According to GW (G0W0@HSE06), Al3GaO4 [P1] (+2.4% uniaxial strain along [001], other dimensions held) has a theoretical direct gap Eg,dir of 4.708 eV. At the N12-SX level, ST12 Ge shows a theoretical direct gap Eg,dir of 0.987 eV. At the r²SCANh+SOC level, Sr3AsBi [Pmmn] shows a theoretical direct gap Eg,dir of 1.263 eV. At the HSE12s+SOC level, SrCu2Te2 [I4/mmm] (+1.2% uniaxial strain along [100]) shows a theoretical direct gap Eg,dir of 1.288 eV, a strain energy Es of 0.936 meV per atom and a uniaxial stress σ (positive in tension) of 1.000 GPa. At the r²SCAN+D3(BJ) level, Y2S2BrI [Pmm2] (on the lattice of Sc2S2BrI) shows a theoretical direct gap Eg,dir of 2.303 eV. According to HSE06 hybrid DFT, NaC2Se2 [C2/m] has a theoretical direct gap Eg,dir of 1.608 eV. According to r2SCAN meta-GGA, a (001)-oriented LaSeO3F surface [P21/m] (20.1 Å film) has a theoretical direct gap Eg,dir of 4.408 eV. According to HISS+SOC, Rb2Cu2SSe [Amm2] (on the lattice of Cs2Cu2SSe) has a theoretical direct gap Eg,dir of 2.922 eV. At the HSE06 hybrid DFT level, KRb3Li4Te4 [I4mm] (-1% biaxial strain in the (001) plane) shows a theoretical direct gap Eg,dir of 3.142 eV, a strain energy Es of 0.723 meV per atom and an average in-plane stress (σxx + σyy)/2 (tensile > 0) of -0.367 GPa. According to HSE06 hybrid DFT, Lu3SbO3 [C2/m] has a theoretical direct gap Eg,dir of 1.388 eV. At the HISS level, ScBiO3 [P21/c] shows a theoretical direct gap Eg,dir of 4.543 eV. At the DD-r²SCANH level, CAl4Cl6O [R3m] (at 2 GPa) shows a theoretical direct gap Eg,dir of 4.372 eV. At the DFT-LDA level, Zn2AlBiO6 [R3] (-2% biaxial strain in the (11-20) plane) shows a theoretical direct gap Eg,dir of 0.971 eV. At the SOGGA11-X level, ZnHg6Te7 [R3m] shows a theoretical direct gap Eg,dir of 1.408 eV. At the evGW0@r²SCAN level, ordered GeS1.5Se0.5 [Cm] shows a theoretical direct gap Eg,dir of 3.841 eV. At the DD-RSH-CAM level, Li2TiN2 [P-3m1] shows a theoretical direct gap Eg,dir of 3.033 eV. At the DFT (PBEsol) level, LiYTe2 [I41/amd] shows a theoretical direct gap Eg,dir of 0.696 eV. At the DFT (PBEsol) level, BaCaTi2O6 [Pmm2] (+2.4% biaxial strain in the (100) plane, other dimensions held) shows a theoretical direct gap Eg,dir of 2.638 eV. According to evGW0@r²SCAN, SiSn [F-43m] has a theoretical direct gap Eg,dir of 1.445 eV. At the optB86b-vdW level, BeCd4S2Se3 [R3m] shows a theoretical direct gap Eg,dir of 0.641 eV. According to DFT (PBEsol), Zn2SSe [Cm] (+1% uniaxial strain along [100]) has a theoretical direct gap Eg,dir of 1.549 eV. According to BLYP, wurtzite BN (-1.2% uniaxial strain along [1-100]) has a theoretical direct gap Eg,dir of 8.332 eV. Experimentally, BN (hexagonal (layered), P63/mmc) has a smallest direct gap of 6.42 eV (film, 300 K, photocurrent excitation spectroscopy). At the RS-DDH level, C7H8N4S [P21] (-3% biaxial strain in the (001) plane, other dimensions held) shows a theoretical direct gap Eg,dir of 5.018 eV. According to HISS, the (100) surface of Cd3Hg2S4Se [I-4m2] (6.3 Å film) has a theoretical direct gap Eg,dir of 2.173 eV.